Simulation summary

| Compound | Space group | Functional | Estimated energy difference between the Eu(II) absorption and emission maxima [eV] | Predicted full width at half maximum of Eu²⁺ emission at 300 K [meV] |
|---|---|---|---|---|
| orthorhombic CsBaI₃ | Cmcm | an estimate of Eu²⁺'s light (r²SCAN+U ΔSCF and a learned potential's force constants) | 0.16 | 153 |